DFT results

[PET-OMat-S (machine-learned potential)] Pb2C (space group I-4m2): lowest Γ-point phonon frequency excluding acoustic modes (imaginary reported as negative) = 27.28 cm-1
[r2SCAN] Ru, vacancy-mediated vanadium diffusion on the ruthenium sublattice: three-dimensional migration energy = 2.03 eV, highest TS energy among impurity hops = 1.09 eV, diffusivity activation energy EA = 4.94 eV, formation energy ΔEf per vacancy = 2.89 eV, Eb (solute–vacancy, positive = attractive) = -0.02 eV
[r²SCAN+rVV10] C12H14N2OS (space group P-1): C45 = -1.4 GPa, C46 = 0.3 GPa, C56 = 2.6 GPa
[r2SCAN] K3AlO3 (space group C2/m): calculated Eg = 3.6 eV
[r2SCAN] ZrIn2 (space group I41/amd): mean phonon frequency ⟨ω⟩ for Zr atoms = 146 cm-1, mean phonon frequency ⟨ω⟩ for In atoms = 115 cm-1
[r²SCAN+rVV10] LaPTe (space group Pnma): formation energy per atom = -1.4 eV atom⁻¹
[r2SCAN] ScOF (space group Pnma): me*[010] = 2.7 m_e, electron effective mass along c = 2.8 m_e, effective electron mass in the a direction = 2.9 m_e
[N12] MgHg2S3 (space group Cmc21), (100) surface plane, 12.3 Å film (remark: doubtful: it includes the strain energy of another functional's geometry): surface energy σ = 0.1 J/m²
[HSE06] LiGaSe2 (space group Pna21): V/N = 23 Å3/atom; vs expt.: volume 22.98 Å³/atom (diffraction)
[r2SCAN] GdCoC (space group P42/mmc): Gd-site Vzz = -12.3 ×10²¹ V/m², EFG asymmetry parameter η at the Gd site = 0.00, Gd NQCC (absolute value) = 379 MHz, highest NQR transition frequency for Gd = 189 MHz, Co-site Vzz = -8.47 ×10²¹ V/m², EFG asymmetry parameter η at the Co site = 0.17
[HSE06] Li2Pb2CuB4O10 (space group C2/c): calculated Eg = 4.2 eV
[OFR2] In3B5N5As3 (space group P3m1) (remark: doubtful: it includes the strain energy of another functional's geometry): formation energy per atom = 0.4 eV atom⁻¹
[r²SCAN+rVV10] Re3Te8Cl3 (space group P21212): calculated minimum direct band gap with spin-orbit coupling = 0.89 eV
[HSE06+D3] HgSiSb2 (space group I-42d): calculated Eg^dir = 0.44 eV, crystal density = 6.84 g/cc, decomposition energy (negative if stable) = 135 meV/atom
[PBEsol] Cs2CrO4 (space group Pnma): formation energy per atom = -2.1 eV atom⁻¹; vs expt.: formation enthalpy -2.116 eV/atom (298 K)
[HSE06] RbCuTiSeS2 (space group P21/m): calculated Eg = 1.0 eV